crystal  space group  lab value  method  remark  formation energy per atom [eV/atom]
NbCo2Ni  R-3m  -  r²SCAN  -  -0.12
Zn3Co2Fe12O24  Imm2  -  r²SCAN+U  -  -1.58
monoclinic Ba12Ir2Au5  #12  -  r²SCAN  -  -0.51
tetragonal Pt4Zn3Ga  #139  -  r²SCAN  -  -0.64
tetragonal Ca2ScAg2  #127  -  r²SCAN  -  -0.17
Na2CdGeO4  I-42m  -  r²SCAN  -  -1.74
monoclinic Lu2Fe4GeSiC2  #8  -  r²SCAN  -  -0.06
tetragonal CaMg30ZnO32  #123  -  r²SCAN  -  -2.92
BaAgBiS3  P21/m  -  MS2  doubtful: it includes the strain energy of another functional's geometry  -0.95
monoclinic Mo9Ge  #11  -  GGA-PBEsol  -  -0.03
Na11CuC12O12N12  C2  -  r²SCAN  -  -1.05
cubic Hf4NiPd7Al4  #215  -  GGA-PBEsol  -  -0.80
Sc2AsO2  I4/mmm  -  SCAN+rVV10  -  -2.88
hexagonal LaAu3Al2  #191  -  MS-PBEl  -  -0.74
tetragonal CaAl2Te4  #111  -  r²SCAN+rVV10  doubtful: it includes the strain energy of another functional's geometry  -0.79
monoclinic Zr4Co2AsP  #6  -  r²SCAN  -  -0.89
Ti4IrNi3  R-3m  -  HSE  doubtful: it includes the strain energy of another functional's geometry  -0.50
trigonal Ta2CSe2  #164  -  r²SCAN+D4  -  -0.92
tetragonal Rb2KRhF6  #87  -  r²SCAN  -  -2.63
rhombohedral Tl3AsS3  #160  -  r²SCAN+rVV10  -  -0.39
orthorhombic NdNiGe3  #65  -  r²SCAN  -  -0.63
hexagonal YRuGa  #187  -  HSE  doubtful: it includes the strain energy of another functional's geometry  -0.55
cubic HoLuTcH6  #216  -  r²SCAN  -  -0.59
rhombohedral Y8PtTe4S3  #166  -  r²SCAN+rVV10  -  -1.82
tetragonal ScZrPd14  #123  -  r²SCAN  -  -0.45
tetragonal CoGa3  #136  formation enthalpy = -118 kJ/mol, or -0.305 eV per atom (by high-temperature direct synthesis calorimetry)  r²SCAN  -  -0.19
Rb3Al2(NO2)F10  Pmm2  -  r²SCAN  -  -2.84
rock-salt ScSe  #225  -  LDA  doubtful: it includes the strain energy of another functional's geometry  -1.76
Ag3TeBr2Cl6  C2/m  -  r²SCAN+rVV10  -  -0.60
Li3ScBr6  C2  -  HSE  -  -1.78
tetragonal ScNi3  #92  -  r²SCAN  -  -0.38
orthorhombic NaAuPo  #62  -  r²SCAN+rVV10  -  -0.43